DFT results

| Compound | Symmetry | System | Theory | Remark | Result | experiment |
|---|---|---|---|---|---|---|
| ordered Al0.5Ga0.5Sb | P-4m2 | - | PET-OMAD-S (machine-learned potential) | - | average volume per atom 28.8 Å³/atom | - |
| AlB2-type MoB2 | - | - | GGA-PBE | - | average volume per atom 8.8 Å³/atom | volume = 8.14 Å³/atom (diffraction) |
| CsRbPt | P63/mmc | - | r2SCAN+rVV10 | - | calculated energy gap 2.09 eV | - |
| ZrOS | F-43m | - | SCAN | - | directionally averaged hole effective mass (harmonic mean) 0.551 m₀ | - |
| Al2CF2 | P3m1 | - | the Bethe-Salpeter equation (on r2SCAN's bands) | - | lowest singlet exciton binding energy from the Bethe–Salpeter equation 0.336 eV; singlet–triplet energy gap ΔE_ST 16.8 meV | - |
| Pt3Pb2Se2 | Pmmn | - | r2SCAN+rVV10 | - | α_sol (flat surface) 50 %; −ε_1/ε_2 at 1064 nm 0.00; reflectivity R(λ = 1064 nm) 49 %; light transmittance τ_v of a layer of thickness 10 nm under daylight illumination 22 %; absolute reflectance anisotropy between polarizations at 1064 nm 1 points; median-to-maximum ratio of the plasma frequencies along the three principal axes 0.94 | - |
| serrabrancaite (MnPO4·H2O) | - | - | PBEsol+DMFT at 600 K | - | minimum of the magnetic-ion character at the VBM and at the CBM (DMFT, 0 if gapless or if the gap is set by a wide band) 71 %; average long-lived magnetic moment of the Mn atoms from DMFT 3.9 μB | - |
| CoAlB | Cmcm | - | r²SCAN | - | calculated density 5.32 g cm⁻³; E_hull (compound itself excluded from the hull) 185 meV per atom; cohesive energy per atom 5.01 eV atom⁻¹; total DOS at the Fermi energy 0.35 per eV per atom | - |
| Cr3BN | Cmcm | - | GGA-PBEsol | - | calculated density 6.82 g cm⁻³; total DOS at the Fermi energy 0.87 per eV per atom | - |
| Cs2HgO2 | I4/mmm | carriers: electrons | PBEsol, with HSE06's band energies | - | acoustic phonon contribution to electron resistivity (to the nearest 5%) 0.0 %; DOS effective mass m*_d of electrons with HSE06 band energies 2.79 m₀ | - |
| CH2N2 | Fdd2 | - | GGA-PBEsol | - | formation enthalpy -0.10 eV atom⁻¹ | - |
| Ba2AcBiO6 | Fm-3m | - | r2SCANh | - | magnetization M 0.00 μB per atom | - |
| Cs3CuAu2As2 | C2/m | - | r²SCAN | - | calculated energy gap 1.52 eV | - |
| MnCuPtGa | F-43m | - | GGA-PBE | - | calculated energy gap 0.00 eV | - |
| SrTiO3 | P4mm | - | GGA-PBEsol | - | mean electronic dielectric constant ε_∞ 6.183; directionally averaged long-wavelength refractive index 2.486 | SrTiO3 (Pm-3m): refractive index = 2.409 (single crystal, at 589 nm); SrTiO3 (perovskite, Pm-3m): electronic permittivity = 5.2 |
| delta-LiAlO2 | - | - | r²SCAN | - | calculated density 3.53 g cm⁻³; E_hull (compound itself excluded from the hull) 31 meV per atom; cohesive energy per atom 5.65 eV atom⁻¹ | density = 3.51 g/cm³ (δ) |
| monoclinic AlGaO3(100) | - | film thickness 10.4 Å | HSE06@PBE | - | calculated energy gap 4.13 eV | AlGaO3 (alloy, R-3c): band gap = 6.45 eV (film, XPS energy-loss onset) |
| ZnInGaTe4 | I-4 | - | r2SCAN+rVV10 with independent particles and r2SCAN+rVV10's gap, where absorption reaches 1 per μm | by direct transitions alone, 0.24 eV above the indirect gap | optical absorption edge taken at α = 1 μm⁻¹ 1.24 eV | - |
| zinc-blende GaAs | F-43m | - | SevenNet-0 (machine-learned potential) | - | average volume per atom 23.8 Å³/atom | volume = 22.59 Å³/atom (diffraction) |
| TiCd | P4/nmm | +2% biaxial strain in the (001) plane | GGA-PBEsol | - | intrinsic resistivity at 300 K 28.5 micro-ohm cm | - |
| CaAu5 | F-43m | - | GGA-PBE | doubtful: it includes the strain energy of another functional's geometry | formation enthalpy -0.42 eV atom⁻¹ | - |
| K2SnO2 | P212121 | - | r2SCAN+rVV10 | - | average volume per atom 21.1 Å³/atom | - |
| KNaFeO(PO4) | Ama2 | - | r²SCAN | - | calculated E_g (direct) 2.69 eV | - |
| wurtz-stannite Li2CdSiS4 | - | - | an optimally tuned hybrid (PBE-based, with a spin-orbit correction) | - | calculated direct–fundamental bandgap difference (optimally tuned hybrid functional) 0.03 eV | - |